{"compound": "As2 Cr1", "space_group": "Pnnm", "method": "r2SCAN", "remark": "not the ground state; doubtful: it relaxed to a cell whose proportions differ from the given one's by over 8%", "K_0 [GPa]": 86}
{"compound": "TaMoAu2", "space_group": "Pmmm", "method": "MACE-MPA-0 (machine-learned potential)", "K_0 [GPa]": 217}
{"compound": "Al1 Co1 Er1", "space_group": "Amm2", "method": "r2SCAN", "K_0 [GPa]": 93}
{"compound": "Ca2 Ge2 N1 Ni2", "space_group": "C2/m", "method": "r2SCAN", "K_0 [GPa]": 82}
{"compound": "Ba3 In4 La1", "space_group": "P4/mmm", "method": "r2SCAN", "K_0 [GPa]": 29}
{"compound": "ε-FeSi-type NiSi", "method": "r2SCAN", "K_0 [GPa]": 203, "lab value": "bulk modulus = 161 GPa (powder, diamond anvil cell XRD at room temperature)"}
{"compound": "La6Rh3Pd", "space_group": "R3", "method": "r2SCAN", "K_0 [GPa]": 55}
{"compound": "Pd1 Sb2", "space_group": "Pnnm", "method": "PET-OMAD-S (machine-learned potential)", "K_0 [GPa]": 89}
{"compound": "N6 W1 Zr3", "space_group": "Ia-3", "method": "r2SCAN", "K_0 [GPa]": 235}
{"compound": "MgCoIn2", "space_group": "Cmcm", "method": "r2SCAN", "K_0 [GPa]": 66}
{"compound": "Al1 Ni1 Ta1", "space_group": "P-6m2", "method": "MACE-MPA-0 (machine-learned potential)", "K_0 [GPa]": 185}
{"compound": "Sc3MgZn2", "space_group": "P4/mmm", "method": "r2SCAN", "K_0 [GPa]": 67}